First-principles data

DFT-PBEsol predicts that AlNbO4 (P2/c) has a ⟨ε∞⟩ of 5.046, a mean linear thermal expansivity at 300 K of 4.340 ppm/K, a thermodynamic Grüneisen parameter γth at 300 K of 0.903, a heat capacity Cp at 300 K of 106.32 J/(mol K), a S(298.15 K) of 86.22 J/(mol K) and an orientationally averaged refractive index in the long-wavelength limit of 2.246. Experiment gives AlNbO4 (C2/m) a heat capacity of 98.88 J/(mol K) (polycrystal, 273 K, DSC).
r2SCAN+rVV10 gives La₂RhBi₄ (P4̄m2, no. 115) an energy above hull (E_hull) of 80 meV per atom, a cohesive energy (E_coh) of 4.26 eV atom⁻¹, a Fermi-level density of states of 0.82 per eV per atom, an unenhanced Sommerfeld coefficient γ of 13.58 mJ/(mol K²), a density ρ of 9.59 g/cm^3 and a formation energy per atom including spin-orbit coupling of -0.765 eV atom⁻¹.